Calculated properties

When CuSe (P63/mmc) is measured, the volume is 19.31 Å³/atom (diffraction). r2SCAN+rVV10 predicts that trigonal CuSe (space group P-3m1, no. 164) has a volume of 19.6 Å³ per atom.
Experimentally, Ir (Fm-3m) has a volume of 14.15 Å³/atom (diffraction). optB88-vdW predicts that fcc Ir (space group Fm-3m) has a volume of 14.5 Å³ per atom.
When HfNi2Ga (Fm-3m) is measured, the volume is 13.81 Å³/atom (diffraction). PET-OMAD-S (machine-learned potential) predicts that Heusler HfNi2Ga has a volume of 13.5 Å³ per atom.
DFT-r2SCAN gives monoclinic NaZnNb3O9 (space group Cc, no. 9) a volume of 12.0 Å³ per atom.
DFT-PBE gives rhombohedral Mn3SnC (space group R-3m, no. 166) a volume of 12.1 Å³ per atom.
DFT-r2SCAN gives orthorhombic Y3O4Cl (space group Cmcm, no. 63) a volume of 17.0 Å³ per atom.
Experiment gives BaPbF6 (R-3m) a volume of 15.08 Å³/atom (diffraction). r2SCAN+rVV10 gives BaPbF6 (space group R-3) a volume of 14.6 Å³ per atom.
RPBE gives hexagonal WVN2 (space group P-6m2, no. 187) a volume of 9.7 Å³ per atom.
As measured, KZnSb (P63/mmc) has a volume of 31.24 Å³/atom (diffraction). SCAN predicts that hexagonal KZnSb (space group P-6m2, no. 187) has a volume of 30.7 Å³ per atom.
DFT-r2SCAN gives tetragonal TiRu2Al2 (space group I4/mmm, no. 139) a volume of 14.0 Å³ per atom.
DFT-r2SCAN predicts that Ca2HfNF5 (space group Imm2) has a volume of 12.8 Å³ per atom.
DFT-PBE gives trigonal Hf2SnS6 (space group P-3m1, no. 164) a volume of 26.8 Å³ per atom.